[r2SCAN] TiSc3Co4Ge7 (space group I4/mmm, no. 139), randomly mixed alloy: formation energy = -0.53 eV per atom
[SG4] SnSb6Te10 (space group R-3m) (remark: doubtful: it includes the strain energy of another functional's geometry): formation energy = -0.13 eV per atom
[PBEsol] cadmium tin diarsenide (space group Pbam, no. 55): formation energy = -0.03 eV per atom; vs measured: CdSnAs2 (I-42d): formation enthalpy -60.7 kJ/mol
[r2SCAN+rVV10] Ga2Ag2Te3S (space group C2, no. 5): formation energy = -0.36 eV per atom
[HSE06] NbHfCSi (space group Pmn21, no. 31) (remark: doubtful: it includes the strain energy of another functional's geometry): formation energy = -0.52 eV per atom
[r2SCAN] TlAuSe (thallium gold selenide) (space group Pmma, no. 51): formation energy = -0.33 eV per atom
[r2SCAN+rVV10] cinnabar (HgS) (space group P3221): formation energy = -0.24 eV per atom; vs measured: formation enthalpy -58.2 kJ/mol, or -0.302 eV/atom (α (cinnabar), 298 K)
[r2SCAN] La4NiIn3 (space group Pmm2): formation energy = -0.48 eV per atom
[HSE06] CuScO2 (space group P2/c): formation energy = -2.47 eV per atom
[r2SCAN] α-quartz germanium(IV) oxide: formation energy = -1.76 eV per atom; vs measured: formation enthalpy -552.3 kJ/mol (hexagonal, 298 K)
[r2SCAN] Mg-Fe-Pt compound MgFe2Pt9 (space group P4/mmm, no. 123): formation energy = -0.41 eV per atom
[optB88-vdW] Mg-Ag-Al compound MgAgAl (space group Cmcm, no. 63) (remark: doubtful: it includes the strain energy of another functional's geometry): formation energy = -0.10 eV per atom
[HSE06] BaScLiTe3 (barium scandium lithium telluride) (space group P21/m, no. 11): formation energy = -1.59 eV per atom
[r2SCAN+rVV10] C12H16AuNS (space group P-1, no. 2): formation energy = -0.04 eV per atom
[HSE06] BiMoO4 (bismuth molybdenum oxide) (space group Cmcm, no. 63): formation energy = -1.60 eV per atom
[r2SCAN] ErCoB (erbium cobalt boride) (space group Pnma, no. 62): formation energy = -0.39 eV per atom
[HSE06] L12 InPt3 (space group Pm-3m, no. 221): formation energy = -0.52 eV per atom
[r2SCAN] tetragonal caesium perrhenate (space group I41/a, no. 88): formation energy = -2.05 eV per atom; vs measured: CsReO4 (Pnma): formation enthalpy -1104 kJ/mol (evaluated thermochemical data)
[r2SCAN] Y-Pt-Au-Ga compound Y5PtAu4Ga30 (space group P4/m, no. 83): formation energy = -0.38 eV per atom
[r2SCAN] Pd-Pt-Cu compound PdPt7Cu4 (space group P-3m1, no. 164): formation energy = -0.13 eV per atom
[r2SCAN] Ga-Sn compound Ga3Sn (space group Pm-3m, no. 221): formation energy = 0.19 eV per atom
[PET-OMat-S (machine-learned potential)] Cu4NaSe3S (space group P3m1, no. 156): formation energy = -0.29 eV per atom
[r2SCAN+rVV10] CsAlO2 (space group Fd-3m): formation energy = -2.84 eV per atom
[HSE06+D3] AgZn2InTe4 (space group I-42m): formation energy = -0.41 eV per atom
[r2SCAN] LiBa2C3F (space group P4/mbm): formation energy = -0.99 eV per atom
[r2SCAN] Hf-Cu-Au compound Hf2Cu3Au (space group P4mm, no. 99): formation energy = -0.23 eV per atom
[r2SCAN+U] Fe2CuH2As2O10 (space group P-1, no. 2): formation energy = -1.33 eV per atom
[LDA] ZrHf2PtS8 (space group P3m1) (remark: doubtful: it includes the strain energy of another functional's geometry): formation energy = -1.39 eV per atom
[r2SCAN] sodium manganese(III) oxide (space group P2/c, no. 13) (remark: doubtful: it includes the strain energy of another functional's geometry): formation energy = -2.12 eV per atom
[r2SCAN+D3(BJ)-ATM+SOC] HfTaCSb (space group P-6m2): formation energy = -0.65 eV per atom
[r2SCAN] Sc-Zr-Ag-In compound ScZrAgIn (space group F-43m, no. 216): formation energy = -0.29 eV per atom
[r2SCAN+SOC] Sn5SSe2Te2 (space group R3m, no. 160) (remark: doubtful: it includes the strain energy of another functional's geometry): formation energy = -0.33 eV per atom